First-principles data

orthorhombic ordered Ba1.5Ca0.5Si (Ibam, orthorhombic), barium vacancy, Wyckoff position 4a at (0, 0, 0.25), chemical potentials most favourable to the defect by r2SCAN with HSE06 band edges (remark: further charges may be stable) → formation energy with Fermi level in mid gap 1.47 eV
rock-salt HfN (Fm-3m, cubic), shear strain of +5.4% between the [110] and [001] directions by optB86b-vdW → density of states within about 0.2 eV of the Fermi level 0.293 states/eV per atom, mean Fermi velocity 10.84 10⁵ m/s, Drude plasma energy (mean over directions) 9.077 eV, resistivity times mean free path, ρλ (mean over directions) 6.816 10⁻¹⁶ Ω m², shear stress 6.114 GPa; vs observed: HfN (Fm-3m): plasma energy 7.3 eV (film, 295 K, Drude-Lorentz fit to published optical spectra)
tetragonal CdLi2I4 (P-42m, tetragonal), biaxial ε_∥ = +2.4%, (001) plane by mTASK → calculated band gap 4.38 eV
monoclinic AgBa3O (C2/m, monoclinic) by r2SCAN+rVV10 → shear modulus 4.9 GPa, Young's modulus 13.5 GPa, Poisson ratio 0.38, density 4.74 g/cm³, hydrostatic bulk modulus 17.4 GPa, universal anisotropy index 6.1
δ-SnAu (P6_3/mmc, hexagonal), (11-24) slab by r²SCAN → surface energy 0.71 J/m2
rhombohedral Bi3O4F (R-3m, rhombohedral), p-type carriers by HSE06+SOC → highest power factor over relaxation time (300 K) 25 ×10¹⁰ W/(m K² s), highest power factor over relaxation time (600 K) 40 ×10¹⁰ W/(m K² s), highest power factor over relaxation time (900 K) 45 ×10¹⁰ W/(m K² s)
Pb3Se2Cl2 (C2/m) by r2SCAN+rVV10 shifted to the HSE06 gap → refractive index at 589 nm (at 22° from c) 2.84, refractive index at 589 nm (at 18° from a) 3.48, refractive index at 589 nm (along b) 3.72
Ba2SrAs4 (Fdd2) by r2SCAN+rVV10 → electron mass (along c) 0.41 m_e, electron mass (along b) 0.48 m_e, electron mass (along a) 0.77 m_e
tetragonal Ni6SrAs2 (P4/mmm, tetragonal) by r²SCAN → absorption of a small sphere in water (400 to 700 nm) 25 μm²/μm³, absorption of a small sphere in water (700 to 1350 nm) 5.6 μm²/μm³
monoclinic Mo9Ta2 (C2/m, monoclinic) by r²SCAN → mean Bader charge (Ta) 0.60 e, mean Bader charge (Mo) -0.13 e
orthorhombic InScMnS4 (Imma, orthorhombic), temperature: 300 K by r²SCAN → frequency below which heat is carried in 100 nm grains (50%) 53 cm-1, frequency below which heat is carried in 100 nm grains (90%) 161 cm-1
tetragonal InCuTeO6 (P4_2nm, tetragonal) by r²SCAN → energy above hull 61 meV/atom, cohesive energy 3.97 eV/atom, density 6.54 g/cm³, formation energy with spin-orbit coupling -1.120 eV/atom
cubic RhAgRb2F6 (Fm-3m, cubic) by HSE06 → volume 16.9 Å³/atom
tetragonal MgScCa (P4/nmm, tetragonal) by r²SCAN → plasma frequency 2.34 eV, rms Fermi velocity 3.22 ×10⁵ m/s, resistivity times mean free path 32.6 ×10⁻¹⁶ Ω m², lowest plasma frequency 0.64 eV, highest plasma frequency 2.84 eV, resistivity times mean free path along best axis 22.8 ×10⁻¹⁶ Ω m²
orthorhombic GaPd2Mg6 (Immm, orthorhombic) by r²SCAN → mean Bader basin volume (Mg) 8.3 Å³, mean Bader basin volume (Pd) 40.4 Å³, mean Bader basin volume (Ga) 43.1 Å³
Ca2ZnO2I2 (C2/m) by GGA-PBEsol → energy of formation -2.08 eV/atom
Na2TlPS4 (I-42m) by evGW0@r2SCAN → calculated smallest direct gap 4.525 eV
Ca2PdAg6 (C2/m) by r²SCAN → reflectance (450 nm) 56 %, reflectance (550 nm) 73 %, reflectance (633 nm) 79 %, reflectance (650 nm) 79 %
melt-quenched amorphous O60La20Al20, phosphorus substitutional on oxygen by HSE06 (remark: this method missed its lab check; a learned potential made the glass; only 3 of 6 sites gave a value) → standard deviation over sites of the vertical level above valence band (charge +1 to 0) 0.15 eV
trigonal Ge2Sb2Se5 (P-3m1, trigonal) by r2SCAN+SOC (remark: The undoped crystal's own electrons and holes change the coefficient by 10 μV/K or more up to 10¹⁸ per cm³ at 600 K and up to 10¹⁹ at 900 K, and the second set's often at heavier doping and lower temperature too. Those values hang on the gap, and on giving electrons and holes the same relaxation time. r2SCAN usually makes a gap too narrow. HSE06 gives these bands a gap of 0.38 eV) → undoped Seebeck coefficient (a, 600 K) 25 μV/K, undoped Seebeck coefficient (a, 900 K) 15 μV/K, undoped Seebeck coefficient (c, 300 K) 229 μV/K, undoped Seebeck coefficient (c, 600 K) 316 μV/K, undoped Seebeck coefficient (c, 900 K) 227 μV/K
BaCo2(AsO4)2 (R-3) by r2SCAN+U → site moments (Co) 2.62 μB; vs observed: ordered moment 2.5 μB (single crystal, for Co, 1.8 K, VSM)
cubic Rh3Nb (Pm-3m, cubic) by HSE06 → energy of formation -0.71 eV/atom
triclinic C12H22CoO6 (P-1, triclinic) by r2SCAN+rVV10 → hole mass (along a) 21 m_e
triclinic PuNpO6 (P-1, triclinic) by r2SCAN+rVV10 → net moment 0.00 μB/atom
Hf7ZrO16 (P-1) by r²SCAN → highest polar longitudinal frequency 804 cm-1
rhombohedral TlSbF6 (R-3m, rhombohedral), n-type conduction by HSE06+SOC → Seebeck coefficient at 600 K (doping 1e+18 per cm³) -665 μV/K, Seebeck coefficient at 600 K (doping 1e+19 per cm³) -467 μV/K, Seebeck coefficient at 600 K (doping 1e+20 per cm³) -272 μV/K, Seebeck coefficient at 600 K (doping 1e+21 per cm³) -107 μV/K
orthorhombic Pd2RhY3 (Cmmm, orthorhombic) by r²SCAN → colour CIELAB (L*) 73, colour CIELAB (a*) 5, colour CIELAB (b*) 9, colour CIELAB (C*) 10
rhombohedral Cu2Ni7Ca3 (R-3m, rhombohedral) by r²SCAN → plasma frequency 2.85 eV, rms Fermi velocity 2.51 ×10⁵ m/s, resistivity times mean free path 17.1 ×10⁻¹⁶ Ω m², lowest plasma frequency 2.51 eV, highest plasma frequency 3.01 eV, resistivity times mean free path along best axis 15.2 ×10⁻¹⁶ Ω m²
tetragonal SnCa3Te4 (P4/mmm, tetragonal) by r2SCAN+SOC (remark: The undoped crystal's own electrons and holes change the coefficient by 10 μV/K or more up to 10¹⁸ per cm³ at 900 K, and the second set's often at heavier doping and lower temperature too. Those values hang on the gap, and on giving electrons and holes the same relaxation time. r2SCAN usually makes a gap too narrow. HSE06 gives these bands a gap of 0.86 eV) → undoped Seebeck coefficient with scattering by density of states (600 K) 198 μV/K, undoped Seebeck coefficient with scattering by density of states (900 K) 179 μV/K
monoclinic Al2Ga3Ca2 (C2/m, monoclinic) by r²SCAN → field gradient Vzz (Ca) 0.59 ×10²¹ V/m², field gradient's asymmetry (Ca) 0.17, quadrupole coupling size (Ca) 0.577 MHz, highest NQR line (Ca) 0.123 MHz, field gradient Vzz (Al) -2.13 ×10²¹ V/m², field gradient's asymmetry (Al) 0.50
SrReN3 (C2/c) by r²SCAN → field gradient Vzz (Re) 12.8 ×10²¹ V/m², field gradient's asymmetry (Re) 0.60, quadrupole coupling size (Re) 602 MHz, highest NQR line (Re) 170 MHz
orthorhombic In2BaSe4 (Fddd, orthorhombic) by r2SCAN+rVV10 → band centre from the valence band top (filled shells, Se 4p) -1.54 eV